CH3NH3SnI3 in Pm by HSE06 => theoretical smallest direct gap 0.79 eV, theoretical band-gap energy (incl. SOC) 0.44 eV, theoretical smallest direct gap including spin–orbit coupling (SOC) 0.44 eV
monoclinic CsLiSnO$_{3}$ in P2$_{1}$/m by HSE06 => theoretical smallest direct gap 4.27 eV, theoretical band-gap energy (incl. SOC) 4.10 eV, theoretical smallest direct gap including spin–orbit coupling (SOC) 4.26 eV
orthorhombic Al$_{2}$O$_{3}$ in Pna2$_{1}$ by HSE06 => theoretical smallest direct gap 7.00 eV, theoretical band-gap energy (incl. SOC) 7.00 eV [measured: Al2O3 (corundum (alpha), R-3c): optical gap = 8.8 eV (300 K, optical spectroscopy); Al2O3 (α (sapphire), R-3c): band gap = 8.8 eV]
triclinic Li$_{2}$BaPtCl$_{8}$ in P-1 by r²SCAN+rVV10 => theoretical smallest direct gap 1.76 eV, theoretical band-gap energy (incl. SOC) 1.70 eV
triclinic BaLaF$_{6}$ in P-1 by HSE06 => theoretical smallest direct gap 2.82 eV
trigonal Ce$_{2}$O$_{2}$S in P-3m1 by HSE06 => theoretical smallest direct gap 2.57 eV
triclinic Mn$_{3}$OF$_{5}$ in P1 by HSE06 => theoretical smallest direct gap 1.77 eV
Mn4O3F5 in Imm2 by HSE06 => theoretical smallest direct gap 0.65 eV
triclinic FePoBr$_{6}$ in P-1 by HSE06 => theoretical smallest direct gap 2.96 eV, theoretical band-gap energy (incl. SOC) 1.69 eV
hexagonal CsMnH$_{3}$ in P6$_{3}$/mmc by HSE06 => theoretical smallest direct gap 2.41 eV
monoclinic TlPaTiO$_{5}$ in C2/c by HSE06 => theoretical smallest direct gap 4.43 eV, theoretical band-gap energy (incl. SOC) 4.28 eV, theoretical smallest direct gap including spin–orbit coupling (SOC) 4.28 eV
orthorhombic Ru$_{2}$Si$_{3}$ by revTPSS => theoretical smallest direct gap 0.60 eV [measured: band gap = 0.7 eV (orthorhombic, resistivity vs temperature)]
BaCaGaF7 in P2/c by HSE06 => theoretical smallest direct gap 8.53 eV, theoretical band-gap energy (incl. SOC) 8.53 eV
orthorhombic FeAl$_{2}$TeO$_{8}$ in Cmmm by r²SCAN+U => theoretical smallest direct gap 1.66 eV, theoretical band-gap energy (incl. SOC) 1.61 eV
monoclinic AgPaCl$_{6}$ in C2/m by HSE06 => theoretical smallest direct gap 2.98 eV, theoretical band-gap energy (incl. SOC) 2.78 eV, theoretical smallest direct gap including spin–orbit coupling (SOC) 2.78 eV
NaFeF3 in Pnma by HSE06 => theoretical smallest direct gap 3.67 eV
monoclinic ZnMnGe$_{2}$O$_{6}$ in P2$_{1}$/c by r²SCAN+U => theoretical smallest direct gap 1.77 eV
orthorhombic YCo$_{2}$CmO$_{6}$ in Pmc2$_{1}$ by HSE06 => theoretical smallest direct gap 2.71 eV, theoretical band-gap energy (incl. SOC) 2.12 eV
hexagonal AlTe in P6$_{3}$/mmc by HSE06 => theoretical smallest direct gap 2.47 eV
cubic ZrCoBi in F-43m by HSE06 => theoretical smallest direct gap 2.27 eV, theoretical band-gap energy (incl. SOC) 1.25 eV, theoretical smallest direct gap including spin–orbit coupling (SOC) 2.13 eV
orthorhombic AgTeF$_{5}$ in Pnma by r²SCAN+rVV10 => theoretical smallest direct gap 3.80 eV, theoretical band-gap energy (incl. SOC) 3.63 eV
foordite (SnNb$_{2}$O$_{6}$), on the r2SCAN structure by PBE0 => theoretical smallest direct gap 3.34 eV
orthorhombic AgCu$_{4}$F$_{7}$ in Imm2 by HSE06 => theoretical smallest direct gap 1.59 eV
hexagonal Mg$_{3}$In$_{2}$Cl$_{8}$ in P6$_{3}$/mmc by HSE06 => theoretical smallest direct gap 3.87 eV